Computed values

According to HSE, orthorhombic ZnCaBaSe$_3$ [No. 63] has a high-frequency dielectric constant of 5.34, an optical index n of 2.31, a birefringence of 0.069, a normal-incidence reflectance below the band gap of 0.157 and an electronic contribution to the polarizability of 22.9 Å³ per formula unit.
At the r²SCAN level, tetragonal CuCaLiSiS$_4$ [No. 82] shows a high-frequency dielectric constant of 5.37, a lowest optical phonon frequency at Γ of 79 cm-1 and a highest zone-centre phonon wavenumber with the longitudinal-optical (LO) correction of 562 cm-1.
According to r²SCAN, rhombohedral silver bismuth disulfide [No. 166] has a high-frequency dielectric constant of 14.64, a lowest optical phonon frequency at Γ of 61 cm-1, a highest zone-centre phonon wavenumber with the longitudinal-optical (LO) correction of 253 cm-1 and an average polar-mode frequency ⟨ω⟩ of 83 cm-1.
According to r²SCAN, rhombohedral lead hafnate [No. 161] has a high-frequency dielectric constant of 5.42, a lowest optical phonon frequency at Γ of 52 cm-1 and a highest zone-centre phonon wavenumber with the longitudinal-optical (LO) correction of 807 cm-1.
According to HSE, tetragonal ScCuBa$_2$O$_4$ [No. 123] has a high-frequency dielectric constant of 4.06, an optical index n of 2.02, a birefringence of 0.020, a normal-incidence reflectance below the band gap of 0.113 and an electronic contribution to the polarizability of 16.4 Å³ per formula unit.
According to r²SCAN, orthorhombic Li$_2$B$_2$S$_5$ [No. 63] has a high-frequency dielectric constant of 3.82, an ionic dielectric constant of 2.13, an optical index n of 1.96, a birefringence of 0.389, a normal-incidence reflectance below the band gap of 0.105 and an electronic contribution to the polarizability of 20.7 Å³ per formula unit.
According to HSE, monoclinic BaNaP$_3$O$_6$N$_3$H$_3$ [No. 12] has a high-frequency dielectric constant of 2.65, an optical index n of 1.63, a birefringence of 0.034, a normal-incidence reflectance below the band gap of 0.057 and an electronic contribution to the polarizability of 16.9 Å³ per formula unit.
At the HSE level, trigonal Ta$_2$CoSr$_3$O$_9$ [No. 164] shows a high-frequency dielectric constant of 4.13, an optical index n of 2.03, a birefringence of 0.013, a normal-incidence reflectance below the band gap of 0.116 and an electronic contribution to the polarizability of 23.6 Å³ per formula unit.
At the HSE level, tetragonal NbNa$_2$F$_6$ [No. 136] shows a high-frequency dielectric constant of 1.99, an optical index n of 1.41, a birefringence of 0.016, a normal-incidence reflectance below the band gap of 0.029 and an electronic contribution to the polarizability of 7.58 Å³ per formula unit.
At the r²SCAN level, orthorhombic strontium molybdate [No. 63] shows a high-frequency dielectric constant of 3.07, an ionic dielectric constant of 3.84, an optical index n of 1.75, a birefringence of 0.076, a normal-incidence reflectance below the band gap of 0.075 and an electronic contribution to the polarizability of 9.69 Å³ per formula unit. Measurements on SrMoO4 (I41/a) find a refractive index of 1.91 (at 589 nm).
According to r2SCAN and r2SCAN+rVV10, (H3O)Al(H5O2)F5·2H2O [Pc] has a high-frequency dielectric constant of 2.02, an ionic dielectric constant of 6.37, an optical index n of 1.42, a birefringence of 0.042, a normal-incidence reflectance below the band gap of 0.030 and an electronic contribution to the polarizability of 11.0 Å³ per formula unit.
At the r²SCAN level, orthorhombic SnB$_2$S$_4$ [No. 66] (remark: has imaginary modes) shows a high-frequency dielectric constant of 7.78, an optical index n of 2.79, a birefringence of 0.206, a normal-incidence reflectance below the band gap of 0.223, an electronic contribution to the polarizability of 21.7 Å³ per formula unit and a highest polar longitudinal optical phonon frequency of 723 cm-1.
At the HSE level, SrSeF6 [R-3m] shows a high-frequency dielectric constant of 2.66, an optical index n of 1.63, a birefringence of 0.068, a normal-incidence reflectance below the band gap of 0.058 and an electronic contribution to the polarizability of 9.17 Å³ per formula unit.
According to HSE06, on the structure from r2SCAN+U, tetragonal WNpO$_6$ [No. 87] has a high-frequency dielectric constant of 6.04.
At the HSE level, rhombohedral RhGdSr$_3$O$_6$ [No. 167] shows a high-frequency dielectric constant of 4.17, an optical index n of 2.04, a birefringence of 0.178, a normal-incidence reflectance below the band gap of 0.117 and an electronic contribution to the polarizability of 19.4 Å³ per formula unit.
At the HSE level, Zn3Al2SeS5 [R3] shows a high-frequency dielectric constant of 4.89, an optical index n of 2.21, a birefringence of 0.013, a normal-incidence reflectance below the band gap of 0.142 and an electronic contribution to the polarizability of 31.5 Å³ per formula unit.
At the HSE level, monoclinic FeC$_6$O$_2$N$_6$H$_8$ [No. 12] shows a high-frequency dielectric constant of 2.65, an optical index n of 1.63, a birefringence of 0.358, a normal-incidence reflectance below the band gap of 0.057 and an electronic contribution to the polarizability of 20.5 Å³ per formula unit.
According to HSE, monoclinic Ga$_2$BaGe$_2$O$_8$ [No. 15] has a high-frequency dielectric constant of 2.78, an optical index n of 1.67, a birefringence of 0.021, a normal-incidence reflectance below the band gap of 0.062 and an electronic contribution to the polarizability of 18.2 Å³ per formula unit.
According to B3LYP, zinc-blende ZnTe has a high-frequency dielectric constant of 7.61. Measurements on it find an electronic permittivity of 7.3 (optical dielectric constant).
According to r2SCAN+U and HSE06, cubic Ni$_3$Sb$_4$O$_6$F$_6$ [No. 217] (remark: has imaginary modes) has a high-frequency dielectric constant of 3.46, an ionic dielectric constant of 7.05, an optical index n of 1.86, a birefringence of 0.000, a normal-incidence reflectance below the band gap of 0.090 and an electronic contribution to the polarizability of 28.6 Å³ per formula unit.
According to r2SCAN+U and HSE06, trigonal MnAg$_2$F$_6$ [No. 147] has a high-frequency dielectric constant of 3.32, an ionic dielectric constant of 3.62, an optical index n of 1.82, a birefringence of 0.017, a normal-incidence reflectance below the band gap of 0.085 and an electronic contribution to the polarizability of 12.2 Å³ per formula unit.
According to r2SCAN and r2SCAN+rVV10, tetragonal GaLa$_5$Se$_8$ [No. 82] has a high-frequency dielectric constant of 9.03, an ionic dielectric constant of 20.9, an optical index n of 3.00, a birefringence of 0.051, a normal-incidence reflectance below the band gap of 0.251 and an electronic contribution to the polarizability of 64.7 Å³ per formula unit.
According to r2SCAN and r2SCAN+rVV10, half-Heusler BiMgLi has a high-frequency dielectric constant of 9.75, an ionic dielectric constant of 4.54, an optical index n of 3.12, a birefringence of 0.000, a normal-incidence reflectance below the band gap of 0.265 and an electronic contribution to the polarizability of 13.7 Å³ per formula unit.
At the r²SCAN level, delafossite CuPrO$_2$ shows a high-frequency dielectric constant of 4.63, an ionic dielectric constant of 7.11, an optical index n of 2.15, a birefringence of 0.142, a normal-incidence reflectance below the band gap of 0.134 and an electronic contribution to the polarizability of 9.25 Å³ per formula unit.
At the HSE level, monoclinic ZnMgTe$_2$ [No. 8] shows a high-frequency dielectric constant of 6.01, an optical index n of 2.45, a birefringence of 0.046, a normal-incidence reflectance below the band gap of 0.177 and an electronic contribution to the polarizability of 18.3 Å³ per formula unit.
According to HSE, Ca2Si [Fm-3m] has a high-frequency dielectric constant of 9.27, an optical index n of 3.04, a birefringence of 0.000, a normal-incidence reflectance below the band gap of 0.255 and an electronic contribution to the polarizability of 16.1 Å³ per formula unit. Experiment gives Ca2Si (Pnma) a refractive index of 3.53 (film, transmission and reflection spectra).
According to HSE, cubic sodium antimonate [No. 227] has a high-frequency dielectric constant of 3.07, an optical index n of 1.75, a birefringence of 0.000, a normal-incidence reflectance below the band gap of 0.075 and an electronic contribution to the polarizability of 6.58 Å³ per formula unit. Experimentally, NaSbO3 (R-3) has a refractive index of 1.75 (powder, commercial grade, about 95% pure) and a size of the birefringence of 0.21 (at 589 nm, optically negative, rotary compensator).
At the r²SCAN level, orthorhombic calcium thiogallate [No. 66] shows a high-frequency dielectric constant of 5.17, a lowest optical phonon frequency at Γ of 58 cm-1, a highest zone-centre phonon wavenumber with the longitudinal-optical (LO) correction of 414 cm-1 and an average polar-mode frequency ⟨ω⟩ of 151 cm-1.
At the HSE level, trigonal Bi$_2$LaLi$_3$ [No. 164] shows a high-frequency dielectric constant of 14.6, an optical index n of 3.82, a birefringence of 0.027, a normal-incidence reflectance below the band gap of 0.342 and an electronic contribution to the polarizability of 28.9 Å³ per formula unit.
At the r2SCAN+U and HSE06 level, Ba2CrSbO6 [Fm-3m] shows a high-frequency dielectric constant of 4.39, an ionic dielectric constant of 12.4, an optical index n of 2.09, a birefringence of 0.000, a normal-incidence reflectance below the band gap of 0.125 and an electronic contribution to the polarizability of 16.6 Å³ per formula unit.
According to r²SCAN, BaSr3Ca2Mo2O12 [R3m] (remark: has imaginary modes) has a high-frequency dielectric constant of 4.32, an optical index n of 2.08, a birefringence of 0.013, a normal-incidence reflectance below the band gap of 0.123, an electronic contribution to the polarizability of 35.8 Å³ per formula unit and a highest polar longitudinal optical phonon frequency of 842 cm-1.
According to HSE, tetragonal CuY$_2$O$_4$ [No. 139] has a high-frequency dielectric constant of 4.51, an optical index n of 2.12, a birefringence of 0.276, a normal-incidence reflectance below the band gap of 0.129 and an electronic contribution to the polarizability of 11.1 Å³ per formula unit.